DD-PBE0 run on C6H11NO5 in P1, No. 1, at p = 2 GPa finished: calculated minimum vertical band gap = 8.820 eV
r2SCAN run on CaLaPd2P2 in P63/mmc finished: imaginary part of the interband dielectric function at 0.5 eV = 22, imaginary part of the interband dielectric function at 0.75 eV = 17, imaginary part of the interband dielectric function at 1 eV = 12, imaginary part of the interband dielectric function at 1.25 eV = 10, imaginary part of the interband dielectric function at 1.5 eV = 11, imaginary part of the interband dielectric function at 2 eV = 9.8
r2SCAN run on Cs2IrTe3O12 in C2/m, No. 12 finished: Cs RMS displacement per axis at 0 K = 0.045 angstrom, Ir RMS displacement per axis at 0 K = 0.025 angstrom, Te RMS displacement per axis at 0 K = 0.027 angstrom, O RMS displacement per axis at 0 K = 0.058 angstrom
r2SCAN run on MoFeRhPt in I-4m2, No. 119 finished: bulk elastic modulus = 251 GPa
r2SCAN run on AlAsO4 in Cmmm, No. 65, temperature: 300 finished: r2SCAN BTE lattice thermal conductivity along c at room temperature = 66.91 W/m·K
PBEsol run on Sr2AlVO6 in Fm-3m finished: Poisson's ratio (Voigt–Reuss–Hill average) = 0.236, polycrystalline longitudinal elastic wave velocity vl = 8.042 km/s, transverse sound velocity vt of the polycrystalline aggregate = 4.730 km/s, Debye temperature from elastic constants = 705.0 K
r²SCAN+U run on SrPu(BO3)2 in R-3, No. 148 finished: calculated direct band gap = 1.97 eV, calculated Eg^SOC = 1.99 eV
r²SCAN+rVV10 run on LaZn5(0001) (P6/mmm)/LuRh2(111) (Fd-3m) interface finished: ideal work of separation (W_sep) = 3.97 J/m^2, shortest distance across the interface = 2.59 angstrom, Φ(LaZn5) − Φ(LuRh2) = -1.53 eV
r2SCAN run on LiPbCl3 in Pm, No. 6 finished: crystal density = 3.669 g/cm^3, ⟨dNN⟩ = 2.462 angstrom, length of lattice vector a = 5.495 angstrom, length of lattice vector b = 4.306 angstrom, lattice constant c = 6.284 angstrom, lattice parameter β (conventional cell) = 102.7 °
HSE06 run on Ti2HfBi in P4/mmm, on the lattice of Ti2TaBi finished: calculated bandgap energy = 0.00 eV
PBEsol run on In3Ga2PAs4 in Imm2, No. 44 finished: lowest q = 0 optical phonon frequency ν_opt (minus sign if imaginary) = 42.22 cm-1
r²SCAN+rVV10 run on a-Si–Mg–O–N (29.3 at.% Si, 13.2 at.% Mg, 28.7 at.% O and 28.7 at.% N) (remark: a learned potential made the glass) finished: electronic dielectric constant = 3.20, static relative permittivity = 8.07
r2SCAN run on MgZnO2 in P3m1 finished: calculated direct band gap = 2.49 eV [measured: MgZnO2 (alloy, P63mc): band gap = 4.5 eV (film)]
r²SCAN with spin–orbit coupling run on NaNiIO6 in P312 (remark: The holes are so heavy that they may hop rather than move in bands, which the calculation assumes) finished: thermoelectric power of the undoped crystal at 900 K = -148 μV/K
HSE06 run on wurtzite GaN, substitutional cadmium impurity at the gallium site paired with a substitutional beryllium impurity at the gallium site finished: metastable (0/-1) charge transition level above the VBM = 0.45 eV, metastable (0/-1) charge transition level below the CBM = 2.75 eV
r²SCAN+U run on Ca3Co(SeO3)4 in I41/a, No. 88 finished: C11 = 66.0 GPa, C12 = 44.1 GPa, C13 = 39.1 GPa, C33 = 88.3 GPa, C44 = 10.5 GPa, C66 = 27.3 GPa
PBEsol run on Pt4SiGe in Pmn21, No. 31 finished: ΔEf = -0.51 eV per atom
r²SCAN+rVV10 run on AgGa(Te0.1S0.9)2 in I-42d, No. 122, substitutionally disordered alloy finished: mixing enthalpy ΔH_mix = 13.4 meV/atom, Ω (regular solution model) = 0.297 eV per shared site, crystal density = 4.93 g/cm^3, excess volume relative to Vegard's law = -0.2 %
r²SCAN with HSE06 band edges run on marcasite-type OsTe2, substitutional antimony impurity at the tellurium site, defect formation energy minimized over growth conditions (remark: further charges may be stable) finished: formation energy for EF in the middle of the band gap = 0.14 eV
r²SCAN+D3(BJ) run on ZrSeTe in C2/m, No. 12, isolated sheet, 1 layer thick finished: cleavage energy = 0.34 J/m^2
r²SCAN+rVV10 run on ML platinum diselenide in contact with tungsten disilicide (110) finished: unrelaxed W_sep = 1.21 J/m^2, out-of-plane spacing between the 2D layer and the electrode = 2.58 angstrom, contact work function = 4.27 eV, vacuum level shift on adding the 2D layer = 0.624 eV
HSE06 with spin–orbit coupling run on Si2BP in I-42d, No. 122, hole transport finished: peak relaxation-time-normalized power factor at room temperature with S at least 100 μV K⁻¹ in absolute value = 13 ×10¹⁰ W/(m K² s)
HSE06 run on Ca2BiO4 in Fd-3m, No. 227, (110) surface, outermost layer half a plane of CaO2, subsurface CaBiO2, from the bulk band edges finished: surface electron affinity = 4.14 eV
r2SCAN run on NaVS2 in R3m finished: bulk elastic modulus = 61 GPa
r2SCAN run on Hg3SeTe2 in I-4m2, No. 119, ε_[100] = -2.25%, uniaxial finished: strain energy = 2.031 meV/atom, uniaxial stress (tension positive) = -0.882 GPa
HSE06 run on C12H12N2O6 in P-1, No. 2 finished: calculated bandgap energy = 3.82 eV
HSE06 run on KAlTe2 in P42/m, No. 84, (001) in-plane biaxial strain of +3% finished: calculated bandgap energy = 2.82 eV
r2SCAN run on SrCa3F8 in Pm-3m, at 300 K finished: median mean free path (MFP) of heat-conducting phonons = 15 nm, median vg of heat-carrying phonons = 3.1 km/s, median phonon scattering time for heat-carrying modes = 4.3 ps
r2SCAN run on Zr4AgAuN2 in Amm2, No. 38 finished: number of electrons in occupied 4d states per Zr atom = 2.8, centroid of the occupied Zr 4d PDOS (EF = 0) = -2.74 eV, number of electrons in occupied 4d states per Ag atom = 9.7, centroid of the occupied Ag 4d PDOS (EF = 0) = -5.24 eV, number of electrons in occupied 5d states per Au atom = 9.5, centroid of the occupied Au 5d PDOS (EF = 0) = -4.92 eV
r²SCAN+rVV10 run on Fm-3m Ag(100) on Pnma LaYO3(100) finished: shortest distance across the interface = 2.34 angstrom, interface dipole Δ = 1.16 eV
r2SCAN run on CrPt6Sn in P4/mmm, No. 123 finished: number of electrons in occupied 5p states per Sn atom = 2.5, centroid of the occupied Sn 5p PDOS (EF = 0) = -5.27 eV
r²SCAN+U run on Mn3SiS2F6 in C2, No. 5 finished: d ln M/d ln V = 0.08, bulk modulus (K) = 62.8 GPa